Computed values

| Crystal | Space group | Case | Theory | Theoretical direct band gap [eV] | observed |
|---|---|---|---|---|---|
| wurtzite aluminum nitride | - | under uniaxial strain of +3% in the [1-100] direction | DFT-LDA | 3.959 | unstrained AlN (2H, P63mc): band gap 6.2 eV (300 K) |
| InGaSSe | - | two-dimensional (2D) nanosheet, two monolayers stacked with a 180° twist, selenium over hollow sites | HSE06@PBE | 1.918 | - |
| Rb2SrCaBr6 | P21/c | - | DFT (PBE) | 4.502 | - |
| CaC2-I | I4/mmm | +3% uniaxial strain along [110] | PBE0@PBE | 4.495 | - |
| B2NP | R3m | - | rev-vdW-DF2 | 1.539 | - |
| ScAgSe2 | P-3m1 | +1.5% biaxial strain in the (0001) plane, other dimensions held | GLLB-SC | 2.269 | - |
| wurtzite zinc(II) sulfide | - | (0001) plane strained biaxially by -3%, remaining dimensions unchanged | HSE06@PBE | 3.669 | unstrained ZnS (2H, P63mc): band gap 3.91 eV (2 K, gap at Gamma) |
| cubic BaCl2 | Fm-3m | at 6 GPa | GW (G0W0 from PBE) | 8.013 | - |
| BeZnSeTe | P3m1 | - | DFT (PBEsol) | 1.313 | - |
| MoAsF | R3m | - | GW (G0W0 from PBE) | 1.891 | - |
| post-perovskite magnesium metagermanate | - | - | RPBE | 2.916 | MgGeO3 (Pbca): optical gap 5.68 eV (polycrystal, 295 K, diffuse reflectance) |
| rock-salt calcia | Fm-3m | (001) in-plane biaxial strain of +3.6% | HSE06 hybrid DFT | 5.642 | unstrained CaO (NaCl structure, Fm-3m): smallest direct gap 6.88 eV (2 K, at X) |